We ran r²SCAN+rVV10 on Li3NaS4Sr2 in No. 129 and found that its shear modulus is 33 GPa and its Young's modulus is 81 GPa. We ran r2SCAN on CaGe2Mg2Pd2 in No. 166 and found that its average volume per atom is 19.4 Å3/atom. When CoSi (cobalt monosilicide) in No. 14 is calculated with r2SCAN, the compression modulus is 237 GPa. When CoSi (P213) is measured, the bulk modulus is 207 GPa. When Ag4Ca3Cu2 in No. 12 is calculated with r2SCAN, the Re(ε) at 633 nm is -10 and the imaginary permittivity ε″ at 633 nm is 14. We ran r2SCAN on a random mixed crystal of Ti5Ge0.75Si2.25 in No. 193 and found that its mean nearest-neighbour Ti–Ge distance is 2.67 angstrom, its mean nearest-neighbour Ti–Si distance is 2.65 angstrom, its mean separation between nearest-neighbor germanium atoms is 3.08 angstrom, its mean nearest-neighbour Ge–Si distance is 3.05 angstrom and its mean separation between nearest-neighbor silicon atoms is 3.03 angstrom. When AsIrSe in No. 198 is calculated with HSE06, the calculated band gap E_g is 2.12 eV. When Ag8CaGa4 in No. 139 is calculated with r2SCAN, the DOS at the Fermi level is 0.25 per eV per atom. We ran r2SCAN on Ag2Ga8Zn3 in No. 65 and found that its Re(ε) at 633 nm is -33 and its imaginary permittivity ε″ at 633 nm is 26. We ran r2SCAN on a (110) slab of Nb5Ru in No. 65 and found that its work function Φ is 4.09 eV. We ran MACE-MPA-0 (machine-learned potential) on SrAg2Pd in Cmcm and found that its average volume per atom is 23.0 Å3/atom. When Ba3In2P4 in No. 58 is calculated with r²SCAN+rVV10 and r²SCAN, the ⟨ħω_LO⟩ is 31 meV. When P42/mnm MgF2(110) on Fm-3m Au(100) is calculated with r²SCAN+rVV10 (remark: an idealized interface; this method failed its lab check), the relaxed-ion A/C of the interface is 0.6 m²/F and the relaxed-ion interfacial contribution to the equivalent oxide thickness is 0.2 angstrom.